Task: estimate the r2SCAN result for Cs2SnI2Br4 (I4/mmm, No. 139).
Answer: volume 40.1 Å³ per atom

Q: What does r²SCAN+rVV10 give for LiPb2NdS4 (Cmmm, No. 65)?
A: The lowest optical vibration is -69 cm⁻¹.

Q: What does rev-vdW-DF2 give for a sheet of SnGeS2 (Pmc21) (3 layers)?
A: The mean distance to the nearest neighbour is 2.507 Å, the height between the outermost atoms is 13.68 Å and the mean spacing of the layers is 5.447 Å.

Task: estimate the r²SCAN, with a core hole result for Tl9Te7 (C2/m, No. 12) (element: Te).
Answer: mean Te 3d5/2 binding energy with a core hole 572.02 eV and range of the Te 3d5/2 binding energies over the sites 1.32 eV

Task: estimate the HSE06 result for KNdTe2 (R-3m, No. 166) (remark: 4f levels left out).
Answer: computed least direct gap 2.68 eV

Task: estimate the PBE result for ZrMn2Si2 (I4/mmm, No. 139).
Answer: largest atomic moment 1.90 μB, magnetisation 0.63 T, size of the spin polarisation at Fermi level 12 % and lead of parallel spins over the best other order 12 meV per magnetic atom

Q: What does derived from the RPA on formation and cohesion (on PBEsol's orbitals) give for TiP2 (Pnma, No. 62)?
A: The formation energy per P atom by the RPA is -1.26 eV.

Task: estimate the PET-OMAD, anharmonic (SCPH), static frequency at 300 K (on a structure that the potential relaxed and DFT didn't) result for PbICl (Pnma, No. 62) (temperature: 300).
Answer: static frequency of the lowest optical mode at Γ at 300 K by SCPH in a learned potential 17 cm⁻¹

Task: estimate the PBEsol result for ordered Ga0.5Al0.5N (P3m1, No. 156) (ε_biax = -1% in the (11-20) plane).
Answer: volume 10.8 Å³ per atom

Task: estimate the PBE result for perovskite CsCaF3.
Answer: computed smallest direct gap 6.981 eV

Task: estimate the revPBE result for the (001) surface of fcc Ir (Fm-3m) (21.1 Å film).
Answer: work function 5.43 eV
As measured, it has a work function of 5.67 eV (fcc, single crystal, (001) face).

Task: estimate the r2SCAN result for CaF2-type NiSi2 (at 2 gigapascals) (remark: without LO-TO splitting).
Answer: top optical phonon 342 cm⁻¹

Q: What does r2SCAN give for LaCo2B2 (I4/mmm, No. 139)?
A: The density of states within about 0.2 eV of the Fermi level is 0.402 states/eV per atom, the Drude plasma energy (mean over directions) is 3.811 eV, the Drude plasma energy (in the basal plane) is 3.588 eV, the Drude plasma energy (along c) is 4.221 eV, the resistivity times mean free path, ρλ (mean over directions) is 14.78 10⁻¹⁶ Ω m² and the resistivity times mean free path, ρλ (in the basal plane) is 16.43 10⁻¹⁶ Ω m².

Q: What does PBEsol give for InAl3AsBi3 (Cm, No. 8)?
A: The energy of formation is 0.01 eV per atom.

Q: What does r2SCAN give for LaCu2 (P6/mmm, No. 191)?
A: The volume is 20.6 Å³ per atom.
In the lab, it shows a volume of 20.81 Å³/atom (diffraction).

Q: What does WC give for LiNi2Si (Fm-3m, No. 225) (in the unit cell of LiCu2Si)?
A: The net moment is 0.00 μB per atom.